Computed values

r²SCAN with spin–orbit coupling run on grumiplucite (Bi2HgS4), free carriers (electrons) (remark: The undoped crystal's own electrons and holes change the coefficient by 10 μV/K or more up to 10¹⁸ per cm³ at 900 K, and the second set's often at heavier doping and lower temperature too. Those values hang on the gap, and on giving electrons and holes the same relaxation time. r2SCAN usually makes a gap too narrow. HSE06 gives these bands a gap of 1.35 eV) finished: peak τ-scaled power factor σS²/τ at 300 K under the constraint abs(S) ≥ 100 μV K⁻¹ = 2.5 ×10¹⁰ W/(m K² s)
r2SCAN run on BaZnTe2O7 [Ama2], 600 K finished: third-order force as a percentage of the second-order force for classical thermal displacements = 20, four-phonon scattering as a percentage of all scattering of heat-carrying phonons = 17, coherences' conductivity κC as a percentage of total lattice thermal conductivity = 29
r²SCAN+rVV10 run on K3SbS4 [Cmc21] finished: atomic volume = 28.4 Å³ per atom [experiment: volume 29.12 Å³/atom (diffraction)]
r²SCAN+rVV10 run on roquesite (CuInS2) finished: ΔHf = -0.63 eV/atom [experiment: formation enthalpy -222 kJ/mol, or -0.574 eV per atom (from 902 to 1,110 K, by Knudsen-cell mass spectrometry)]
r2SCAN run on BaCuInP2 [C2/m] finished: E_hull = 63 meV atom⁻¹, atomization energy per atom = 3.67 eV/atom, volumetric mass density = 5.13 g/cm^3
r2SCAN run on La6TaO12 [R-3] finished: total magnetic moment per atom = 0.05 μB per atom
HSE06 run on amorphous Al2SiO5, Cr on Si's site, mean over sites (remark: this method missed its lab check; a learned potential made the glass; HSE06 spreads holes too much in silica) finished: vertical defect level above Ev, charge state +1 to 0 = 2.47 eV, Ec − E_vert(+1→0) = 3.27 eV, vertical defect level above Ev, charge state 0 to -1 = 4.55 eV, Ec − E_vert(0→-1) = 1.19 eV, vertical defect level above Ev, charge state -1 to 0 = 1.14 eV, Ec − E_vert(-1→0) = 4.60 eV
PBEsol run on Al4N2AsSb [Pmm2], (100)-plane biaxial strain: -1% finished: computed VBM–CBM gap = 0.00 eV
r²SCAN+rVV10 run on BaAgSbSe3 [P2_1/m] finished: elastic stiffness constant C44 = 18.6 GPa, elastic stiffness constant C55 = 14.5 GPa, elastic stiffness constant C66 = 39.7 GPa, elastic stiffness constant C15 = -10.6 GPa, elastic stiffness constant C25 = -1.9 GPa, elastic stiffness constant C35 = 0.0 GPa
PBEsol run on MnPt4Ni4 [I4/mmm] finished: density of states within about 0.2 eV of the Fermi energy = 1.194 states/eV per atom, spin polarization around the Fermi energy = -27.40 %, largest single-site spin moment (m_max) = 3.221 μ_B
r²SCAN+rVV10 run on K2NbI2Br4 [C2/m] finished: electron effective mass me* at 8° from a = 1.7 m₀, effective electron mass at 8° to the ab-plane normal = 2.3 m₀, conduction-band effective mass along b = 2.7 m₀
HSE06 run on spinel Ni2GeO4, (001)-plane biaxial strain: +1% finished: computed VBM–CBM gap = 3.71 eV
r²SCAN+rVV10 run on Li3Pb2Lu3Te8(101) surface [P2/m] finished: surface energy = 0.34 J m⁻²
r²SCAN+rVV10 run on Ba2Pt2Al [R-3m] finished: local magnetic moment on Ba = 0.04 μ_B
r2SCAN run on ordered Pd3Se0.5S0.5 [C2/m], (2,2) superlattice finished: ΔHf = -0.24 eV/atom
r²SCAN+rVV10 run on Rh(001) on NaF(001) (rock salt structure) (remark: this method failed a lab check: a work of adhesion's change between two substrates) finished: separation work = 0.47 J m⁻², adhesion energy Wad (capped at twice the metal's surface energy) = 0.47 J m⁻², θc = 148 °
r2SCAN run on Sr2Pd3 [Immm] finished: absorption cross section per unit volume of a small sphere in water from 400 to 700 nm = 18 μm²/μm³, absorption cross section per unit volume of a small sphere in water from 700 to 1350 nm = 7.6 μm²/μm³
r2SCAN run on MoPt6Zn [P4/mmm] finished: atomic volume = 15.0 Å³ per atom
PET-OMat-S (machine-learned potential) run on BaCuGe3 [I4mm] finished: lowest q = 0 optical phonon frequency ν_opt (minus sign if imaginary) = 90.42 cm-1
r²SCAN+U+rVV10 run on BeInVF6 [P1] finished: total magnetic moment per atom = 0.22 μB per atom
r2SCAN run on Ta3In [P4/mmm], (100)-plane biaxial strain: -2.4% finished: c-axis lattice parameter = 6.206 Å, volumetric mass density = 14.90 g/cm^3, mean nearest-neighbor separation = 2.861 Å, shortest center-to-vertex distance in the Ta coordination polyhedron = 2.836 Å, largest Ta–ligand distance in the first coordination shell = 3.527 Å, (100) out-of-plane strain = 2.805 %
r2SCAN run on Y3CuS2 [Immm] finished: magnetic polarization J = 0.030 T, P(EF) = -16 %
r2SCAN run on Ba2CdPoO6 [Fm-3m] finished: computed VBM–CBM gap = 0.22 eV
r2SCAN run on TiNbNi [Fddd] finished: average net Bader charge per Ti atom = 1.16 e, average net Bader charge per Nb atom = 0.18 e, average net Bader charge per Ni atom = -1.34 e
r²SCAN with HSE06 band edges run on ordered Sc0.125Al0.875N [Cm], Al-site Si, Wyckoff 4b, (x, y, z) = (0.25, 0.25, 0.5) (remark: further charges may be stable) finished: no. of unpaired electrons for defect charge +1 = 0.00, no. of unpaired electrons for defect charge 0 = 1
r2SCAN run on RbMg4Tl5 [P4/mmm] finished: ωp = 5.99 eV, r.m.s. Fermi speed = 10.5 ×10⁵ m/s, product of electrical resistivity ρ and carrier mean free path λ = 16.0 ×10⁻¹⁶ Ω m², lowest plasma frequency ωp = 2.29 eV, maximum Drude plasma frequency = 7.16 eV, best-axis ρλ = 11.7 ×10⁻¹⁶ Ω m²
r2SCAN run on Ba4PtTi2O10 [Cmce] finished: electron density-of-states effective mass = 4.2 m₀, conduction band effective density of states Nc at 300 K = 2.2e+20 cm^-3, energy distance from the lowest conduction band to the next = 0.00 eV, hole effective mass mh* = 4.5 m₀, hole DOS effective mass = 4.9 m₀, 300 K effective density of valence-band states NV = 2.7e+20 cm^-3
HSE06 run on ordered Sc0.875Ga0.125N [P4/mmm], at the lattice parameters of Sc7InN8 finished: mean nearest-neighbor separation = 2.218 Å, mean bond length between the Ga site and its 6 nearest neighbours = 2.223 Å
PBEsol run on SnCd2HgSe4 [I-4] finished: ΔHf = -0.34 eV/atom
r2SCAN run on LaAcNi2Sb2 [P-3m1] finished: Im ε_inter at ħω = 3 eV = 10, Im ε_inter at ħω = 5 eV = 12
PBEsol run on Ga2NAs [P3m1], (0001)-plane biaxial strain: +1% finished: basal-plane resistivity due to electron-phonon scattering at 300 K = 38.80 μΩ-cm, ρc (phonon-limited, 300 K) = 71.61 μΩ-cm, λe-ph = 0.269, electron mean free path at 300 K = 11.51 nm
r2SCAN run on MgNi4In [F-43m] finished: atomic volume = 13.1 Å³ per atom